First-principles data

Formula	Symmetry	Case	Functional	Remark	Calculated band-gap energy [eV]	experiment
Hf<sub>8</sub>Co<sub>2</sub>Pt	C2/m	-	DFT (r2SCAN)	-	0.00	-
Co<sub>2</sub>P (dicobalt phosphide)	Pm	-	DFT (r2SCAN)	-	0.00	-
Na<sub>3</sub>Pb<sub>2</sub>NpS<sub>6</sub>	C2/m	-	DFT (r2SCAN)	-	0.70	-
Gd<sub>2</sub>Mo<sub>3</sub>O<sub>12</sub> (gadolinium molybdate)	C2/c	-	hybrid DFT (HSE06)	-	4.70	-
Ba<sub>2</sub>SrO<sub>3</sub>	Cmcm	-	hybrid DFT (HSE06)	-	4.01	-
ordered AlP<sub>0.75</sub>As<sub>0.25</sub>	P3m1	-	M06	-	3.14	-
Ni<sub>2</sub>InSbO<sub>6</sub>	R3	-	r2SCAN+rVV10	-	1.36	-
FeTeBr	R3m	-	hybrid DFT (HSE06)	not the ground state	0.64	-
Au<sub>2</sub>ScAsSe<sub>4</sub>	I-4	-	HSE12s	-	1.20	-
Ca<sub>2</sub>CrNbO<sub>6</sub>	P2<sub>1</sub>/c	-	hybrid DFT (HSE06)	-	3.68	-
In<sub>2</sub>GeTe	R-3m	-	hybrid DFT (HSE06)	-	0.00	-
C<sub>12</sub>H<sub>11</sub>BrO<sub>2</sub>	P2<sub>1</sub>	-	hybrid DFT (HSE06)	-	4.32	-
ordered NaAlS<sub>0.5</sub>Se<sub>1.5</sub>	C2	constrained to the Ag<sub>2</sub>Al<sub>2</sub>SSe<sub>3</sub> lattice	DFT (r2SCAN)	-	3.82	-
CaBi2HfO6	R3	at 8 GPa	RS-DDH	-	4.45	-
LaZnSi	P-6m2	-	hybrid DFT (HSE06)	-	0.00	-
CuAu-ordered In<sub>0.5</sub>Ga<sub>0.5</sub>P	-	-	GW (G0W0 from r2SCAN)	-	1.84	In0.5Ga0.5P (alloy, F-43m): band gap = 1.9 eV (295 K)